Calculated properties

| Formula | Space group | Case | Method | Result | experiment |
|---|---|---|---|---|---|
| orthorhombic WYO₄(111) slab | Cmmm | top layer O, then O and YW, from the bulk band edges | HSE06 | surface ionization potential 4.94 eV | - |
| CdCo2Br6 | C2/m | - | r2SCAN+U+rVV10 | net spin moment 0.00 μB per atom | - |
| cubic SiI₄ | Pa3̄ | - | vdW-DF2 | volume 46.6 Å^3/atom | volume = 42.98 Å³/atom (diffraction) |
| film of C2/m arsenic telluride (100) on Cmcm BaCu₄S₃(010) | - | - | r2SCAN+rVV10 | work of interfacial separation 0.57 J m-2; shortest nearest-neighbour distance across the interface 2.77 Å; interface dipole 1.27 eV | - |
| rhombohedral Cd₃PbCl₈ | R3̄m | - | r2SCAN+rVV10 | ΔE_hull 41 meV/atom; energy of cohesion 2.86 eV atom⁻¹; ρ 4.37 g cm⁻³; E_form (SOC) -1.370 eV atom⁻¹ | - |
| orthorhombic SnMn₅ | Cmmm | - | r2SCAN | Mn 3d partial density of states at the Fermi level per eV per Mn atom 0.39; Sn 5s partial density of states at the Fermi level per eV per Sn atom 0.008; Sn 5p partial density of states at the Fermi level per eV per Sn atom 0.19 | - |
| BaSrAg3 | Cmcm | (021) surface, ending in Ag (out of BaAg) over Ba (out of BaAg) and Ag | r2SCAN | direction-averaged surface stress (tensile positive) 0.1 N/m | - |
| Ca2La2Ir | P4/mmm | - | r2SCAN | calculated bandgap 0.00 eV | - |
| orthorhombic CaSr₂P₄ | Fdd2 | - | r2SCAN+rVV10 | RMS atomic displacement (P, a axis, 298 K) 0.095 Å; r.m.s. amplitude of vibration of phosphorus parallel to the b axis at 298 K 0.098 Å; square root of the c-axis mean-square displacement (MSD) of P at 298 K 0.092 Å | - |
| Cs2ScInTe4 | Fddd | - | r2SCAN+rVV10 | magnitude of CQ(Sc) 4.40 MHz; Sc NQR frequency ν_NQR (highest line) 0.942 MHz; principal component of the electric field gradient at the indium site -4.51 ×10²¹ V/m²; EFG asymmetry parameter η at the In site 0.13; magnitude of CQ(In) 84.2 MHz; In NQR frequency ν_NQR (highest line) 14.0 MHz | - |
| trigonal Zn₆CuHf₂ | P3̄m1 | - | r2SCAN | rigidity modulus 30.8 GPa; Young's modulus 84.9 GPa; Poisson's ratio (μ) 0.38; ρ 9.76 g cm⁻³; bulk modulus 116 GPa; universal elastic anisotropy (AU) 3.4 | - |
| Ni9Ge2S2 | I-4m2 | - | r2SCAN | Ni 3d partial density of states at the Fermi level per eV per Ni atom 0.61; Ge 4s partial density of states at the Fermi level per eV per Ge atom 0.022; Ge 4p partial density of states at the Fermi level per eV per Ge atom 0.17; S 3p partial density of states at the Fermi level per eV per S atom 0.48 | - |
| Hf2ZrMn | P4/mmm | - | r2SCAN | magnitude of CQ(Zr) 12.1 MHz; Zr NQR frequency ν_NQR (highest line) 3.62 MHz; principal component of the electric field gradient at the manganese site -0.99 ×10²¹ V/m²; EFG asymmetry parameter η at the Mn site 0.00; magnitude of CQ(Mn) 7.94 MHz; Mn NQR frequency ν_NQR (highest line) 2.38 MHz | - |
| CaMgAu2Ga | I-4m2 | - | r2SCAN | unscreened intraband plasma energy 5.92 eV; smallest principal Drude plasma energy ħω_p 5.70 eV; lowest plasmon energy ħω_pl 10.06 eV; localised surface plasmon Q factor (−ε1/ε2) for 633 nm light 1.9; total solar absorptance of an opaque surface 26 %; daylight transmission at 10 nm thickness 42 % | - |
| trigonal AlSiSb | P3m1 | - | PBEsol | volume 26.1 Å^3/atom | - |
| monoclinic IrAgTlF₆ | C2 | - | HSE06 | calculated bandgap 1.96 eV | - |
| tetragonal ZnRhMg₂Ba | P4/mmm | - | r2SCAN | L* (CIELAB colour) 70; color coordinate a* -3; CIELAB yellow-blue coordinate b* 4; C* 5 | - |
| B2 FeV | - | - | r2SCAN | imaginary part of the interband dielectric function at 0.5 eV 39; imaginary part of the interband dielectric function at 0.75 eV 23; imaginary part of the interband dielectric function at 1 eV 17; imaginary part of the interband dielectric function at 1.25 eV 27; imaginary part of the interband dielectric function at 1.5 eV 22; imaginary part of the interband dielectric function at 2 eV 16 | - |
| CoRu2 | P-3m1 | double counting: fixed, bands: pbesol, kelvin: 600 | PBEsol+DMFT at 600 K with a fixed double counting, paramagnetic | Eg (DMFT, paramagnetic) 0.0 eV; m*/m_DFT from DMFT 2.05; γ_DMFT per f.u. 26.4 mJ/(mol K²); DMFT long-time local moment along one axis in the paramagnetic state, maximum over sites 0.95 μB; largest single-axis instantaneous local moment from dynamical mean-field theory 1.72 μB | - |
| orthorhombic Bi₂ZnCaNa₂ | Pmc2₁ | - | r2SCAN+rVV10 | R(450 nm) 48 %; R(550 nm) 45 %; R(633 nm) 43 %; R(650 nm) 43 % | - |
| CuMg4Zn4Be6AlTe16 | I-4 | Li on Be's site | the study of a defect in HSE06 (with r2SCAN's lattice and size correction) | acceptor transition level of the defect above the valence band maximum (HSE06) 0.38 eV; HSE06 energy separation between the deepest defect level and the nearest band edge 0.38 eV | - |
| YSc(BO3)2 | R-3 | holes | HSE06 + SOC | (PF/τ)_max (300 K) 25 ×10¹⁰ W/(m K² s); (PF/τ)_max (600 K) 40 ×10¹⁰ W/(m K² s); (PF/τ)_max (900 K) 44 ×10¹⁰ W/(m K² s) | - |
| tetragonal Cr₂SrO₇ | P4₂/nmc | - | r2SCAN | Cr 3d PDOS per atom integrated over occupied states 3.9; mean energy of the filled chromium 3d states measured from the valence band edge -3.55 eV; O 2p PDOS per atom integrated over occupied states 4.7; mean energy of the filled oxygen 2p states measured from the valence band edge -2.02 eV | - |
| monoclinic HfO2 | P21/c | - | HSE06 | calculated bandgap 5.69 eV | band gap = 5.7 eV (monoclinic) |